Simulation summary

1. monoclinic Rb2Ag2NpSe4 (space group C2/m): r²SCAN+rVV10 shifted to the HSE06 gap refractive index n (λ → ∞) 2.48, electronic dielectric constant 6.14, real part of the complex refractive index at 589 nm 2.81, birefringence in the long-wavelength limit 0.284, 589 nm birefringence 0.531, photon energy hν at the 1 per micron onset of direct absorption 1.70 eV
2. trigonal Ba3Hf2TiO9 (space group P-3m1): r²SCAN shifted to the HSE06 gap refractive index n (λ → ∞) 2.09, electronic dielectric constant 4.39, real part of the complex refractive index at 589 nm 2.14, birefringence in the long-wavelength limit 0.001, 589 nm birefringence 0.001, Abbe's number 30
3. monoclinic Tl2CrZr2S6 (space group C2/m): r²SCAN shifted to the HSE06 gap refractive index n (λ → ∞) 3.17, electronic dielectric constant 10.1, real part of the complex refractive index at 589 nm 2.56, birefringence in the long-wavelength limit 0.672, 589 nm birefringence 0.524, photon energy hν at the 1 per micron onset of direct absorption 0.94 eV
4. monoclinic ZnAl2VO6 (space group C2/c): r²SCAN+U shifted to the HSE06 gap refractive index n (λ → ∞) 1.89, electronic dielectric constant 3.56, real part of the complex refractive index at 589 nm 1.93, birefringence in the long-wavelength limit 0.165, 589 nm birefringence 0.195, Abbe's number 24
5. orthorhombic BaSmCuTeSe2 (space group Cmcm): r²SCAN+rVV10 shifted to the HSE06 gap refractive index n (λ → ∞) 2.63, electronic dielectric constant 6.91, real part of the complex refractive index at 589 nm 2.91, birefringence in the long-wavelength limit 0.124, 589 nm birefringence 0.139, photon energy hν at the 1 per micron onset of direct absorption 2.23 eV
6. TiNb2O7 (space group P1): r²SCAN shifted to the HSE06 gap refractive index n (λ → ∞) 2.19, electronic dielectric constant 4.80, real part of the complex refractive index at 589 nm 2.27, birefringence in the long-wavelength limit 0.043, 589 nm birefringence 0.044, Abbe's number 21; vs lab value: TiNb2O7 (alloy, C2/m): refractive index = 2.37 (at 589 nm, spectroscopic ellipsometry)
7. tetragonal Cu2MgSiS4 (space group I-42m): r²SCAN shifted to the HSE06 gap refractive index n (λ → ∞) 2.39, electronic dielectric constant 5.71, real part of the complex refractive index at 589 nm 2.51, birefringence in the long-wavelength limit 0.059, 589 nm birefringence 0.076, Abbe's number 15
8. orthorhombic LiGe3P3 (space group Pmc21): r²SCAN shifted to the HSE06 gap refractive index n (λ → ∞) 3.23, electronic dielectric constant 10.4, real part of the complex refractive index at 589 nm 3.79, birefringence in the long-wavelength limit 0.106, 589 nm birefringence 0.235, photon energy hν at the 1 per micron onset of direct absorption 1.97 eV
9. triclinic Na2AgZnF8 (space group P-1): r²SCAN shifted to the HSE06 gap refractive index n (λ → ∞) 1.70, electronic dielectric constant 2.88, real part of the complex refractive index at 589 nm 1.87, birefringence in the long-wavelength limit 0.416, 589 nm birefringence 0.567, photon energy hν at the 1 per micron onset of direct absorption 2.35 eV
10. hexagonal Zn2Cr3O8 (space group P63mc): r²SCAN+U shifted to the HSE06 gap refractive index n (λ → ∞) 2.58, electronic dielectric constant 6.67, real part of the complex refractive index at 589 nm 3.45, birefringence in the long-wavelength limit 0.452, 589 nm birefringence 1.201, photon energy hν at the 1 per micron onset of direct absorption 1.97 eV
11. monoclinic PbCdI2Br2 (space group C2/m): r²SCAN+rVV10 shifted to the HSE06 gap refractive index n (λ → ∞) 2.23, electronic dielectric constant 4.98, real part of the complex refractive index at 589 nm 2.35, birefringence in the long-wavelength limit 0.102, 589 nm birefringence 0.126, Abbe's number 14
12. LuScS2Br2 (space group Pmm2): r²SCAN+rVV10 shifted to the HSE06 gap refractive index n (λ → ∞) 2.20, electronic dielectric constant 4.86, real part of the complex refractive index at 589 nm 2.31, birefringence in the long-wavelength limit 0.140, 589 nm birefringence 0.197, Abbe's number 14